Calculated properties

* LaSnSbO6 (P312), at 300 K: r2SCAN frequency ω at which the normalized cumulative κ_L reaches 50% 69 cm-1, frequency ω at which the normalized cumulative κ_L reaches 90% 201 cm-1
* tetragonal Ta5V3 (P4/mmm, No. 123): r2SCAN a-axis lattice constant 3.187 Å, c lattice constant 12.88 Å, density 13.43 g/cm^3, average nearest-neighbor distance 2.731 Å, min. V–1NN distance 2.722 Å, longest center-to-vertex distance in the V coordination polyhedron 2.751 Å
* Pb2O(CO3) (P212121): r2SCAN ratio of bulk modulus to shear modulus 1.41, longitudinal sound velocity v_L 2.45 km/s, transverse speed of sound 1.48 km/s, average acoustic velocity 1.64 km/s, Θ_D 193 K, lower limit of lattice thermal conductivity 0.47 W m-1 K-1
* ilmenite NaSbO3 (R-3, No. 148), temp. 600 K: r2SCAN phononic part of the thermal conductivity 4.2 W m-1 K-1, lattice thermal conductivity κ_l in the absence of isotopic disorder 4.2 W m-1 K-1, lattice thermal conductivity κ_L for 100 nm grains 3.3 W m-1 K-1, thermal diffusivity α (lattice only) 1.4 mm²/s, isochoric volumetric heat capacity 2.95 MJ/(m³ K), heat-capacity-weighted phonon–phonon linewidth in per cent of frequency 3.1
* rhombohedral Al3Zn2Ag6 (R-3m, No. 166): r2SCAN lightness in the CIE L*a*b* color space 92, CIELAB red-green coordinate a* 0.00, CIE b* 3, chroma C* 3
* tetragonal SmOBr (P4/nmm, No. 129), temp. 600 K: r2SCAN+rVV10 median speed of heat-carrying phonons along the lowest-κ direction 1.1 km/s, median lifetime of heat-carrying phonons along the direction of lowest thermal conductivity 3.3 ps
* W2Re2S5Te3 (P3m1), +1% biaxial strain in the (0001) plane: r2SCAN+D3(BJ) a-axis lattice constant 3.267 Å, c lattice constant 26.29 Å, density 8.767 g/cm^3, average nearest-neighbor distance 2.513 Å, min. Te–1NN distance 2.700 Å, longest center-to-vertex distance in the Te coordination polyhedron 2.773 Å
* monoclinic LaLiRbBr5 (C2/c, No. 15): r2SCAN+rVV10 EFG tensor eigenvalue V_zz for Rb 4.17 ×10²¹ V/m², asymmetry parameter of the electric field gradient at Rb 0.40, Rb quadrupolar coupling constant C_Q (absolute value) 13.5 MHz, highest-frequency Rb NQR line 6.91 MHz, EFG tensor eigenvalue V_zz for Li -0.028 ×10²¹ V/m², asymmetry parameter of the electric field gradient at Li 0.88
* triclinic Sr3P4O13 (P-1, No. 2): r2SCAN conduction-band effective mass 0.50 m_e
* AlB2P2As (I-4m2): r2SCAN formation energy -0.3 eV/atom
* cubic Dy2O3: GW (G0W0@r2SCAN) (remark: 4f levels left out) calculated minimum direct energy gap 6.09 eV, Z_VBM 0.77, renormalisation factor Z at the conduction-band minimum 0.85; vs measured: band gap 5.0 eV
* orthorhombic Al3Ag2IrZrHf2 (Amm2, No. 38): r2SCAN C_abs/V of a small sphere in water (400–700 nm) 16 μm²/μm³, C_abs/V of a small sphere in water (700–1350 nm) 5.6 μm²/μm³
* Fe3Si (Fm-3m): r2SCAN isotropic shear modulus 50.4 GPa, isotropic Poisson ratio ν 0.369, elastic stiffness c12 170 GPa, elastic stiffness c13 170 GPa; vs measured: shear modulus 88 GPa (experimental value quoted from Rausch and Kayser), C12 156 GPa (single crystal, 293 K, ultrasonic)
* Hf4Ti4C5 (R3m), Cl substituting for C (site 3 of 3), 1 in 10: r2SCAN+SOC electronic DOS in a window of about ±0.4 eV centered on the Fermi energy 0.413 states/eV per atom
* orthorhombic AlSrBa2Si2 (Ibam, No. 72): r2SCAN density 3.78 g/cm^3
* cubic Al3Co3Si4 (Im-3m, No. 229): r2SCAN with the coupling to phonons r2SCAN electronic specific heat coefficient γ, including any spin-orbit correction 7.45 mJ/(mol K²)
* tetragonal Al2ZnY3 (103) surface (P4/mmm, No. 123), Al2ZnY3 termination above Al2ZnY3: r2SCAN surface energy σ 1.2 J/m^2
* hexagonal La2O3 (P-3m1): r2SCAN bulk modulus B 122 GPa; vs measured: bulk modulus 113 GPa (powder, high-pressure equation of state)
* tetragonal Co3Fe13 (102) surface (P4/mmm, No. 123): r2SCAN surface energy σ 2.7 J/m^2
* tetragonal PdMn3As (P-4m2, No. 115): HSE06 magnetization M 0.0 μB/atom
* 6H silicon carbide (0001)B/antifluorite beryllium carbide (111): r2SCAN+rVV10 work of separation (WoS) 2.69 J/m^2, shortest nearest-neighbour distance across the interface 1.74 Å, interface dipole Δ -0.565 eV
* monoclinic MgSr2TeO6 (C2/m, No. 12), Mg antisite on the Sr site (MgSr): r2SCAN with HSE06 band edges zero-phonon line for electron capture in charge state +1 3.82 eV, Franck–Condon relaxation energy on electron trapping by the +1 charge state 1.09 eV, mean phonon energy of the q → q − 1 electron-capture transition with q = +1 58 meV, Huang–Rhys factor S (lower bound, electron capture, q = +1) 18.7, classical energy barrier to non-radiative electron capture by the defect in charge state +1 1.73 eV, emission peak energy for radiative electron capture in charge state +1 2.74 eV
* trigonal ZrHf2Ba3O9 (P-3m1, No. 164): r2SCAN α_e 2.24, e⁻ polaron binding energy 158 meV, electron effective mass including polaronic renormalisation 0.90 m_e, hole Fröhlich coupling constant 3.98, hole polaron stabilization energy 288 meV, hole effective mass including the polaron correction 5.2 m_e
* orthorhombic AmBe2Si2O7 (Pmn2_1, No. 31): r2SCAN electron DOS effective mass 0.27 m_e, 300 K effective density of conduction-band states N_C 3.5e+18 cm^-3, splitting between the lowest CB and the next like-spin CB 1.19 eV, energy distance to the bottom of the conduction band of opposite spin 0.50 eV, m*_DOS,h 43 m_e, effective density of states in the valence band at 300 K 7e+21 cm^-3